{"formula": "UPSe", "sg": "P4/nmm", "xc": "DFT-r2SCAN", "average U Bader charge [e]": 1.80, "average P Bader charge [e]": -0.70, "average Se Bader charge [e]": -1.10}
{"formula": "monoclinic C5H8AgBrN2", "sg": "C2/c", "xc": "r²SCAN+SOC", "VB spin splitting [meV]": 0.00, "linear-in-k valence-band spin-splitting parameter [eV Å]": 0.00, "spin splitting of the conduction band [meV]": 0.00, "spin-splitting strength α in the conduction band [eV Å]": 0.00}
{"formula": "rhombohedral BaCo(AsO4)2", "sg": "R-3", "xc": "DFT-HSE06", "calculated direct gap Eg^dir [eV]": 2.79}
{"formula": "orthorhombic MgPd6Au5", "sg": "Cmmm", "xc": "DFT-r2SCAN", "formation energy per atom [eV atom⁻¹]": -0.24}
{"formula": "hexagonal BaIn3", "sg": "P63/mmc", "xc": "DFT-r2SCAN", "stiffness coefficient c11 [GPa]": 36.2, "stiffness coefficient c12 [GPa]": 25.2, "stiffness coefficient c13 [GPa]": 23.2, "stiffness coefficient c33 [GPa]": 60.3, "stiffness coefficient c44 [GPa]": 15.4}
{"formula": "trigonal Y2Mg3Pd4", "sg": "P-3m1", "xc": "DFT-r2SCAN", "imaginary dielectric function ε2 (interband only) at 3 eV": 7.0, "imaginary dielectric function ε2 (interband only) at 5 eV": 5.7}
{"formula": "Ba2MgSnSe5", "sg": "Cmc21", "xc": "r²SCAN+rVV10", "energy above the convex hull [meV per atom]": 49, "cohesive energy per atom [eV atom⁻¹]": 4.12, "mass density [g/cm3]": 5.13, "formation energy per atom including spin-orbit coupling [eV atom⁻¹]": -1.535}
{"formula": "rhombohedral KAcSeS", "sg": "R3m", "xc": "r²SCAN+rVV10", "energy above the convex hull [meV per atom]": 3, "cohesive energy per atom [eV atom⁻¹]": 4.78, "mass density [g/cm3]": 4.85, "formation energy per atom including spin-orbit coupling [eV atom⁻¹]": -2.139}
{"formula": "tetragonal Ca5In2Sn", "sg": "I4/mcm", "xc": "DFT-r2SCAN", "Vzz(In) [×10²¹ V/m²]": 7.57, "EFG asymmetry parameter η at the In site": 0.77, "magnitude of the In quadrupole coupling constant [MHz]": 141, "highest nuclear quadrupole resonance frequency of indium [MHz]": 22.4, "Vzz(Sn) [×10²¹ V/m²]": -1.66, "EFG asymmetry parameter η at the Sn site": 0.00}
{"formula": "rhombohedral LaAlO3", "sg": "R-3c", "case": "H_i center", "xc": "DFT-HSE06", "net magnetic moment of the defect with charge +1 [μ_B]": 0, "net magnetic moment of the defect with charge -1 [μ_B]": 0}
{"formula": "rhombohedral SrCaNiGa", "sg": "R3m", "xc": "MS-B86bl", "calculated band gap [eV]": 0.00}
{"formula": "monoclinic CaFeO2", "sg": "P21/m", "measured": "CaFeO2 (P4/mmm): volume = 12.69 Å³/atom (diffraction)", "xc": "r²SCAN+U", "volume [Å3/atom]": 12.0}